crystal, symmetry, case, experiment, functional, volume [Å³ per atom]
Ti2In, I4/mmm, -, -, r²SCAN, 19
LiCe₃Se₄, #221, -, -, r²SCAN+rVV10, 26
PbPdPt₂O₆, #65, -, -, GGA-PBEsol, 12
Sn₃Ge₂S₁₀, #164, "biaxial ε∥ = -1.6%, (0001) plane", -, rev-vdW-DF2, 21
AuGa₅Te₈, #5, -, -, r²SCAN+rVV10, 30
RhPd6Ag, C2/m, -, -, r²SCAN, 15
cristobalite-like boron phosphate, -, -, volume 10.38 Å³/atom (diffraction), vdW-DF2, 11
Ti₂NbMoN₂, #99, -, -, HSE, 12
La₃GaP₄, #166, -, -, r²SCAN+rVV10, 25
U₄Hf₅P₁₀, #12, -, -, r²SCAN, 21
Co₅Ni, #65, "ε_[100] = -0.8%, uniaxial", -, EAM (force field), 11
monoclinic calcium acetylide-III, -, -, CaC2 (P-1): volume 16.32 Å³/atom (diffraction), r²SCAN, 16
BiCdS₂Br, #12, -, "volume 24.94 Å³/atom (293 K, diffraction)", r²SCAN, 25
La2ScZnO, P4/mmm, -, -, r²SCAN, 23
BaRu₂GeP, #107, -, -, r²SCAN, 21
Ti₂B, #160, -, -, HISS, 13